* WO3 (P-421m): DFT-r2SCAN shear modulus G 72.5 GPa, Young's modulus 185 GPa, Poisson ratio 0.28, density ρ 6.73 g/cc, hydrostatic bulk modulus 131 GPa, A^U 0.89 [expt.: WO3 (P21/c): density 7.16 g/cm³ (crystalline, approximate), bulk modulus 27 GPa]
* GaSiSe (R-3m), (0001) surface, ending in Se over Ga, from the bulk band edges: DFT-HSE06 VBM depth below vacuum 5.34 eV
* monoclinic Zn2IBr5 (C2): r²SCANh (remark: without LO-TO splitting) maximum zone-center phonon frequency (no LO-TO splitting) 224 cm-1
* a-Ge28Se72 (at.%): r²SCAN+rVV10 (remark: a learned potential made the glass) electronic dielectric constant 6.31, static permittivity εs 8.89
* monoclinic Te2S6 (P21/c): r²SCAN+rVV10 average volume per atom 28.5 Å3/atom
* tetragonal Sr2Pt4CuAl3 (P-4m2), Al_Pt⁰ (site 2 of 3), periodic cell with 30 atoms: DFT-HSE06 density of states within about 0.4 eV of the Fermi energy 0.337 states/eV per atom
* trigonal Li2RhO2F (P-3m1): DFT-PBEsol lowest zone-center optical phonon frequency (negative if imaginary) 112.2 cm-1, mean clamped-ion dielectric constant 5.264, long-wavelength refractive index n∞ averaged over polarisation directions 2.294
* monoclinic CsK4H5 (C2/m): PET-OMAD-S+D3(BJ) (machine-learned potential) compression modulus 13 GPa
* tetragonal Ag2CdGeO4 (I-4): DFT-r2SCAN per-atom electron population of the occupied Ag(4d) states 9.9, occupied Ag 4d band centre relative to EF -2.44 eV, per-atom electron population of the occupied Cd(4d) states 9.9, occupied Cd 4d band centre relative to EF -7.77 eV, per-atom electron population of the occupied Ge(4s) states 0.5, occupied Ge 4s band centre relative to EF -7.78 eV
* monoclinic Cs2TlAsCl6 (P21/c): r²SCAN+rVV10 E_f -1.57 eV per atom
* tetragonal MgZr3Zn4 (I4/mmm): DFT-r2SCAN unscreened plasma frequency 2.80 eV, rms band velocity at the Fermi level 3.89 ×10⁵ m/s, interconnect figure of merit ρλ 26.5 ×10⁻¹⁶ Ω m², lowest Drude plasma frequency 2.42 eV, maximum Drude plasma frequency 2.97 eV, resistivity × MFP along the best axis 23.1 ×10⁻¹⁶ Ω m²
* cubic nickel (Pm-3n): EAM (force field) average volume per atom 11.3 Å3/atom [expt.: Ni (Fm-3m): volume 10.94 Å³/atom (diffraction)]
* orthorhombic Cs3TaSe4 (Pnma): r²SCAN+rVV10 Ta–Se nearest-neighbor distance 2.39 Å, Cs–Se nearest-neighbor distance 3.53 Å
* orthorhombic Sc4PS2 (Cmcm): DFT-r2SCAN elastic tensor component C11 180 GPa, elastic tensor component C12 68.5 GPa, elastic tensor component C13 62.5 GPa, elastic tensor component C22 159 GPa, elastic tensor component C23 74.5 GPa, elastic tensor component C33 157 GPa
* Bi4As2Se3 (P-3m1), -3% uniaxial strain along [1-100], other dimensions held: HSE06+D3 calculated smallest direct gap 0.701 eV, energy difference ΔE with respect to the unstrained lattice 8.587 meV atom⁻¹, uniaxial stress σ (positive in tension) -3.291 GPa
* monoclinic Tl2Mg2US6 (C2/m): r²SCAN+rVV10 calculated band-gap energy 1.11 eV
* trigonal LaZrO2 (P3): DFT-r2SCAN total magnetic moment per atom 0.00 μ_B/atom
* non-crystalline Hf0.56Al0.24Y0.2O1.362N0.279: r²SCAN+rVV10 (remark: a learned potential made the glass) density ρ 7.47 g/cc
* orthorhombic Hf2ZrCo (Cmcm): DFT-r2SCAN Hf 5d partial density of states at the Fermi level per eV per Hf atom 0.93, Zr 4d partial density of states at the Fermi level per eV per Zr atom 1.25, Co 3d partial density of states at the Fermi level per eV per Co atom 0.65
* monoclinic RbPdP (C2/m): r²SCAN+rVV10 E_f -0.50 eV per atom
* monoclinic AgBTeS (Cc): DFT-r2SCAN compression modulus 69 GPa
* tetragonal Sr2AlIrSbO3 (P4/nmm): DFT-r2SCAN density ρ 7.26 g/cc, formation energy ΔEcp relative to the most competing phases 105 meV atom⁻¹, cohesive energy (E_coh) 5.46 eV per atom, total density of states (TDOS) at EF 0.28 per eV per atom
* Fd-3m C(100) on I4/mmm SnF4(001): r²SCAN+rVV10 shortest interatomic distance across the interface 2.56 Å
* triclinic Zn2CdHg2Se2Te3 (P1), Cm atomic arrangement with 54% mixed pairs: DFT-HSE06 calculated band-gap energy 1.00 eV